Calculated properties

Task: estimate the DFT-r2SCAN result for Hf2NaN3 (Immm).
Answer: mass per unit volume 9.80 g/cm3 and E_coh 6.32 eV atom⁻¹

Experiment gives Ga1.5Al0.5O3 (alloy, monoclinic beta, C2/m) a band gap of 5.15 eV (film, XPS energy loss onset).
Q: What does DFT-PBEsol give for ordered Ga1.5Al0.5O3 (Cm)?
A: The calculated widest gap in the density of states around EF is 2.644 eV and the calculated energy separation between the highest filled and lowest empty states is 2.644 eV.

Task: estimate the r2SCAN+rVV10 result for Th3O5S (P-3m1).
Answer: mass per unit volume 8.85 g/cm3 and E_coh 7.92 eV atom⁻¹

Task: estimate the r2SCAN+rVV10 result for Cs3P7 (R3c).
Answer: mass per unit volume 2.97 g/cm3, ΔE vs. competing phases 20 meV/atom and E_coh 3.25 eV atom⁻¹

Q: What does DFT-r2SCAN give for Pt2Pd3La (Cmmm)?
A: The magnetic moment is 0.0 μB/atom.

Task: estimate the DFT-PBEsol result for AlTa2Ti (P4/mmm).
Answer: N(E) within ~0.2 eV of EF 1.073 states/eV per atom, Fermi-surface average of vF 2.922 10⁵ m/s, direction-averaged Drude plasma frequency 4.577 eV, ab-plane unscreened plasma frequency 4.310 eV, unscreened plasma frequency along c 5.069 eV and mean ρ0 × λ over crystal directions 8.301 10⁻¹⁶ Ω m²

Q: What does DFT-PBE give for CuMgLiGe (F-43m)?
A: The V/N is 15 A^3/atom.

Q: What does DFT (LDA) give for HfTi2C3 (I4/mmm)?
A: The V/N is 11 A^3/atom.

Task: estimate the DFT-r2SCAN result for Sc2Ni2Hg (Cmmm).
Answer: magnetic moment 0.0 μB/atom

Task: estimate the r2SCAN+U result for NiSm2KO5 (Pnma).
Answer: mass per unit volume 6.31 g/cm3 and ΔE vs. competing phases 51 meV/atom

Q: What does PET-OMAD-S (machine-learned potential) give for NaN3 (R-3m) (+1% uniaxial strain along [0001])?
A: The energy relative to the unstrained structure is 0.327 meV/atom and the σ (uniaxial, tension positive) is 0.704 GPa.

Q: What does DFT-PBE give for VAl3O6 (R-3)?
A: The bulk elastic modulus is 225 GPa.

In experiments on unstrained NaBr (Fm-3m), the density is 3.2 g/cm³ (single crystal, 293 K).
Task: estimate the DFT-r2SCAN result for rock-salt NaBr (-2% uniaxial strain along [001]).
Answer: mass per unit volume 3.319 g/cm3, average distance from each atom to its closest neighbor 2.907 angstrom, shortest Na–X distance (X in the first shell) 2.907 angstrom, distance from Na to its farthest first-shell neighbor 2.976 angstrom and avg. transverse strain εT 0.328 %

Task: estimate the r2SCAN+rVV10 result for PtSeS (P212121).
Answer: mass per unit volume 7.91 g/cm3, ΔE vs. competing phases 112 meV/atom and E_coh 4.30 eV atom⁻¹

Task: estimate the DFT-r2SCAN result for Os3CoTi8 (P4/mmm).
Answer: calculated band gap 0.0 eV

Experiment gives LaSF (P4/nmm) a band gap of 2.8 eV (optical absorption edge).
Q: What does DFT-HSE06 give for PbFCl-type LaSF?
A: The calculated band gap is 2.4 eV.

Task: estimate the r2SCAN+U result for MoFe4Ba3O12 (R3).
Answer: V/N 17 A^3/atom

Q: What does DFT-r2SCAN give for TaGeSi (P4/nmm)?
A: The enthalpy of formation is -0.3 eV atom⁻¹.

Task: estimate the DFT-r2SCAN result for CuTi4P (P4/mcc).
Answer: magnetic moment 0.0 μB/atom

Q: What does DFT-PBE give for D022 Al3Nb (I4/mmm)?
A: The V/N is 16 A^3/atom.

Q: What does DFT-PBEsol give for Sn2Pb (Fm-3m)?
A: The lowest q = 0 optical phonon frequency ν_opt (minus sign if imaginary) is 70.99 cm⁻¹.

Task: estimate the DFT-PBE result for gamma′-Co4N.
Answer: enthalpy of formation 0.1 eV atom⁻¹

Task: estimate the DFT-HSE06 result for Au2HgGeTe4 (I222).
Answer: calculated band gap 0.1 eV

Q: What does r2SCAN, with faces that a learned potential relaxed and DFT didn't give for BiErPbO4 (P42/m)?
A: The energy of formation of a 5 nm nanocrystal based on surface slabs optimised with an ML potential instead of DFT is -2.100 eV atom⁻¹.

In experiments on TiBaO3 (P4mm), the smallest direct gap is 3.05 eV (298 K, optical absorption).
Task: estimate the DFT-HSE06 result for tetragonal TiBaO3 (P4mm).
Answer: calculated Eg (direct) 3.69 eV

Task: estimate the r2SCAN+U with independent particles and HSE06's gap, where absorption reaches 1 per μm result for FeO (C2/c) (gap: HSE06, wavelength: 589, thickness: 500).
Answer: photon energy at α = 1 × 10⁴ cm⁻¹ 3.41 eV

Q: What does RPBE give for N substituting for C (site 1 of 2) in Al2Zr5C3 (C2/m) (1 in 9)?
A: The N(E) within ~0.4 eV of EF is 0.328 states/eV per atom.

Task: estimate the DFT-PBE result for Al6PAs3Sb2 (P1).
Answer: calculated widest gap in the density of states around EF 0.858 eV and calculated energy separation between the highest filled and lowest empty states 0.858 eV

Task: estimate the MACE-MPA-0 (machine-learned potential) result for ST12 Ge.
Answer: energy relative to the lonsdaleite phase 154.9 meV/atom

Q: What does PET-OMAD-S (machine-learned potential) give for CsCl-type AlRh (at 3 GPa)?
A: The V/N is 13 A^3/atom.

Q: What does DFT (LDA) give for D022 TiAl3 (I4/mmm)?
A: The N(E) within ~0.2 eV of EF is 0.412 states/eV per atom and the Fermi-surface average of vF is 4.772 10⁵ m/s.

Q: What does DFT-r2SCAN give for WAlYO6 (P312)?
A: The shear modulus G is 80 GPa and the Young's modulus E is 208 GPa.